Computed values

## TiGeO₄ (P4̄2₁m, No. 113)
DFT-PBEsol results
formation energy: -2.43 eV atom⁻¹

## rock salt thorium mononitride (Fm3̄m, No. 225)
r²SCAN+rVV10 results
formation energy: -1.80 eV atom⁻¹
measured: formation enthalpy -93.5 kcal/mol (single crystal, 298 K)

## CaIn₂GeCl₆ (R3, No. 146)
DFT-HSE06 results
formation energy: -1.31 eV atom⁻¹

## C49 zirconium disilicide
vdW-DF3-opt2 results
formation energy: -0.69 eV atom⁻¹
measured: formation enthalpy -162 kJ/mol, or -0.559 eV/atom

## In₂GeSb₂ (C2/m, No. 12)
r²SCAN+rVV10 results
formation energy: 0.12 eV atom⁻¹

## Li₄Pu₃AsS₈ (R3̄m, No. 166)
DFT-r2SCAN results
formation energy: -1.57 eV atom⁻¹

## ReO3-type molybdenum trioxide (Pm3̄m, No. 221)
DFT-r2SCAN results
formation energy: -1.95 eV atom⁻¹
measured: MoO3 (Pnma): formation enthalpy -712 kJ/mol, or -1.84 eV/atom (298 K)

## ReAlSi (P4/nmm)
DFT-HSE06 results
formation energy: -0.61 eV atom⁻¹

## Sc₂TiNi₉ (P4/mmm, No. 123)
DFT-r2SCAN results
formation energy: -0.40 eV atom⁻¹

## Cu3Se2 (R32)
BLYP results
remark: doubtful: it includes the strain energy of another functional's geometry
formation energy: -0.05 eV atom⁻¹
measured: Cu3Se2 (P-421m): formation enthalpy -98.9 kJ/mol (powder, 298.15 K, calorimetry)

## SrAuBi (P6₃mc, No. 186)
r²SCAN+rVV10 results
formation energy: -0.83 eV atom⁻¹

## La5Zn4Ge (P4/mmm)
DFT-r2SCAN results
formation energy: -0.41 eV atom⁻¹

## MoMnPt14 (P4/mmm)
DFT-r2SCAN results
formation energy: -0.23 eV atom⁻¹

## Ni2AsP (P21/c)
DFT-r2SCAN results
formation energy: -0.37 eV atom⁻¹

## HfTi₂C₃ (P3m1, No. 156)
DFT-PBEsol results
formation energy: -0.61 eV atom⁻¹

## HfVSi (P4/nmm, No. 129)
OFR2 results
formation energy: -0.74 eV atom⁻¹

## Ge4S2SeTe (C2/m)
PET-OMat-S (machine-learned potential) results
formation energy: -0.15 eV atom⁻¹

## Sr₃Ti₂SnO₉ (P3̄m1, No. 164)
r²SCAN+rVV10 results
formation energy: -3.20 eV atom⁻¹

## KSrPuCl₆ (P3̄1c, No. 163)
r²SCAN+rVV10 results
formation energy: -2.55 eV atom⁻¹

## Sc2Mo2BC2 (P1)
OFR2 results
remark: doubtful: it includes the strain energy of another functional's geometry
formation energy: -0.45 eV atom⁻¹

## SrAgBiS₃ (P2₁/m, No. 11)
vdW-DF3-opt1 results
remark: doubtful: it includes the strain energy of another functional's geometry
formation energy: -1.00 eV atom⁻¹

## protactinium tetrachloride (PaCl₄) (I4₁/a, No. 88)
r²SCAN+rVV10 results
formation energy: -2.30 eV atom⁻¹
measured: PaCl4 (I41/amd): formation enthalpy -1043.1 kJ/mol, or -2.1622 eV/atom (298 K)

## magnesium indium selenide (MgIn₂Se₄) (P4̄2m, No. 111)
DFT (LDA) results
remark: doubtful: it includes the strain energy of another functional's geometry
formation energy: -0.69 eV atom⁻¹

## sulvanite Cu3NbS4 (P-43m)
DFT-PBE results
formation energy: -0.62 eV atom⁻¹

## CaRhIn₅ (P4/mmm, No. 123)
DFT-r2SCAN results
formation energy: -0.47 eV atom⁻¹

## Sn₃Se₄Te₂ (P6̄m2, No. 187)
DFT (LDA) results
remark: doubtful: it includes the strain energy of another functional's geometry
formation energy: -0.10 eV atom⁻¹

## Rb2HgSnBr6 (R-3)
r²SCAN+rVV10 results
formation energy: -1.21 eV atom⁻¹

## Ir₃Si₂ (P3̄m1, No. 164)
optB86b-vdW results
remark: doubtful: it includes the strain energy of another functional's geometry
formation energy: -0.57 eV atom⁻¹

## BaSrMgH₆ (P3m1, No. 156)
r²SCAN+D3(BJ) results
formation energy: -0.58 eV atom⁻¹

## Li₂NaZnF₆ (Fm3̄m, No. 225)
WC results
formation energy: -2.12 eV atom⁻¹

## FrZr₂S₄ (P2/m, No. 10)
r²SCAN+rVV10 results
formation energy: -1.83 eV atom⁻¹

## Ba₇AsS₅ (Cmcm, No. 63)
r²SCAN+rVV10 results
formation energy: -2.12 eV atom⁻¹